When Zr2Mn5Sn3 (space group I4/mmm, #139) is calculated with r²SCAN, the magnetization M is 1.1 μB/atom.
When Cs2CuCl4 (space group Pnma, #62) is calculated with r2SCAN+rVV10, the magnetization M is 0.1 μB/atom. In the lab, Cs2CuCl4 (tetragonal layered, I4/mmm) shows a saturation moment per atom of 0.1557 μB (in the basal plane, 2 K, SQUID magnetization).
When Cu3Ni4NbO12 (space group Im-3, #204) is calculated with r2SCAN+U, the magnetization M is 0.3 μB/atom.
We ran r²SCAN on Cr5B (space group Pmmm, #47) and found that its magnetization M is 0.1 μB/atom.
We ran r²SCAN on ZnGa2SnN4 (space group I-42m) and found that its magnetization M is 0.0 μB/atom.
When SrGdAuTe2Se (space group Cmcm, #63) is calculated with r2SCAN+rVV10, the magnetization M is 0.0 μB/atom.
When ZrCrP (space group Pnma) is calculated with r²SCAN, the magnetization M is 0.0 μB/atom.
We ran r²SCAN on Na3NpO4 (space group Fmmm, #69) and found that its magnetization M is 0.0 μB/atom.
We ran r²SCAN on KMoTeO6 (space group P-31c, #163) and found that its magnetization M is 0.0 μB/atom.
We ran PBEsol on Pb2Fe2OS2F2 (space group I4/mmm, #139) (-2% isotropic strain within the (001) plane) and found that its magnetization M is 0.8 μB/atom.
We ran r²SCAN on TiMnNi2Pt2Al2 (space group P-4m2, #115) and found that its magnetization M is 0.7 μB/atom.
When Hf3FeIr2 (space group P4/mmm, #123) is calculated with PBEsol, the magnetization M is 0.1 μB/atom.
We ran r²SCAN on Cu13CrGe3S16 (space group P-43n, #218) and found that its magnetization M is 0.0 μB/atom.
We ran r²SCAN on Gd11Ni4In9 (space group Cmmm, #65) and found that its magnetization M is 1.0 μB/atom.
When BaCu(SeO3)2 (space group P2_1/c, #14) is calculated with r²SCAN, the magnetization M is 0.1 μB/atom.
We ran r²SCAN on LiLa3Ir8 (space group R3m, #160) (remark: the magnetic order is undecided) and found that its magnetization M is 0.0 μB/atom.